Computed values

Formula  Symmetry  System  Functional  Remark  Result  observed
Ag2PdPtS4  Cmmm  (110) surface  DFT (r2SCAN)  -  surface energy σ 0.47 J m-2  -
GaAl2N3  Imm2  +1.5% uniaxial strain along [001], other dimensions held  rMGGAC  doubtful: the run may have ended in a false, metastable or unconverged electronic or spin state  calculated bandgap energy 3.96 eV  GaAl2N3 (alloy, P63mc): band gap = 4.87 eV (film, optical transmittance and reflectance)
Cs2CaVCl6  Fm-3m  -  r2SCAN+U+rVV10  -  EFG V_zz (Cl) 7.13 ×10²¹ V/m²; η_Q(Cl) 0.00; absolute value of eQV_zz/h at the chlorine nucleus 14.1 MHz; highest pure quadrupole resonance frequency of chlorine 7.04 MHz  -
ScMgCo  Cmcm  -  DFT (r2SCAN)  -  σ_abs/V for a small spherical nanoparticle in water at λ = 400–700 nm 17 μm²/μm³; σ_abs/V for a small spherical nanoparticle in water at λ = 700–1350 nm 4.7 μm²/μm³  -
Y6Ir5Al7  P63/mcm  -  DFT (r2SCAN)  -  dip position in the reflection spectrum 410 nm; reflectance at the local minimum of the reflection spectrum 39 %  -
V11Ir  Immm  -  DFT (r2SCAN)  -  mean atomic volume 13.2 A^3/atom  -
Hf2Pt2AlSb  I-42d  -  HSE06 with spin–orbit coupling  -  intrinsic conductivity per unit relaxation time (σ/τ) at T = 600 K 4.1e-05 ×10¹⁸ per Ω m s; intrinsic conductivity per unit relaxation time (σ/τ) at T = 900 K 0.0044 ×10¹⁸ per Ω m s  -
ZnAu2F8  P21/c  -  DFT (r2SCAN)  -  F a-axis RMS displacement at 298 K 0.133 Å; root-mean-square displacement of fluorine atoms along b at 298 K 0.162 Å; u_rms of F along c at 298 K 0.131 Å  -
MnSnS2  R-3m  -  DFT (r2SCAN)  -  reflectance at a wavelength of 450 nm 48 %; reflectance at a wavelength of 550 nm 53 %; reflectance at a wavelength of 633 nm 52 %; reflectance at a wavelength of 650 nm 52 %  -
cubic LaPt2(110) contact to rhombohedral B6O(01-12), lattice match 2  -  -  r2SCAN+rVV10 with HSE06 band edges  this method failed a lab check: a barrier's change between two metals on one substrate  electron Schottky barrier 1.41 eV; hole Schottky barrier 1.39 eV  -
Cr2GaC  P63/mmc  -  DFT (r2SCAN)  -  shear elastic modulus 94.5 GPa; tensile modulus 232 GPa; Poisson's ratio ν 0.23; calculated density 6.50 g/cm^3; K 143 GPa; universal anisotropy 0.04  density = 6.81 g/cm³ (theoretical density from lattice parameters), bulk modulus = 188 GPa (powder, synchrotron XRD in a diamond anvil cell to 50 GPa)
AgPbInF6  P42nm  -  DFT (r2SCAN)  -  formation energy -2.34 eV atom⁻¹  -
ZnO  -  S–N complex (SO–NO)  hybrid DFT (HSE06)  N_O–S_O(+4) may not be converged; N_O–S_O can rearrange into a lower defect  net magnetic moment of the defect with charge +4 1 Bohr magnetons  -
NaCu3TiSe4  P-43m  temperature: 300, bands: hse06, carriers: electrons, doping: 19  strained cells' levels (r2SCAN, without spin-orbit coupling)  -  electron deformation potential 2.1 eV  -
Th2Cd3Sn3  Pmmm  -  DFT (r2SCAN)  -  Re ε_r at 633 nm wavelength -9.6; imaginary relative permittivity (2nk) at 633 nm 18  -
CsK2LaCl6  R3  -  r2SCAN with spin–orbit coupling  -  valence-band spin splitting Δ_v 20 meV; conduction band spin-splitting energy 5 meV  -